[r2SCAN+rVV10] Sr₃TeS₂ in P3̄m1: volume = 30.2 Å³/atom
[DFT-r2SCAN] ZrTiV₄ in I4̄m2: volume = 16.0 Å³/atom
[DFT-r2SCAN] Cs₂RbCa₂VMo₂O₁₂ in C2/c: volume = 18.3 Å³/atom
[DFT-r2SCAN] Pr2O2Se in P-3m1: volume = 20.1 Å³/atom; vs experiment: volume 19.66 Å³/atom (diffraction)
[DFT-r2SCAN] Zn₂Ga₅Al in Immm: volume = 16.6 Å³/atom
[HSE06+D3] vacancy-ordered double perovskite Cs₂TeBr₆: volume = 34.9 Å³/atom; vs experiment: volume 35.71 Å³/atom (diffraction)
[GFN1-xTB (tight binding)] NbWSe4 in Pm: volume = 17.9 Å³/atom
[r2SCAN+rVV10] KPbInCl₆ in P3̄1c: volume = 30.5 Å³/atom
[DFT-r2SCAN] ScMoCr₄ in F4̄3m: volume = 13.6 Å³/atom
[DFT-r2SCAN] HfTa₂Ga₄ in I4/mmm: volume = 16.8 Å³/atom
[DFT-r2SCAN] SrNiIrB2 in I-4m2: volume = 14.9 Å³/atom
[DFT-r2SCAN] BaMg₈Zn₄ in I4/mmm: volume = 21.3 Å³/atom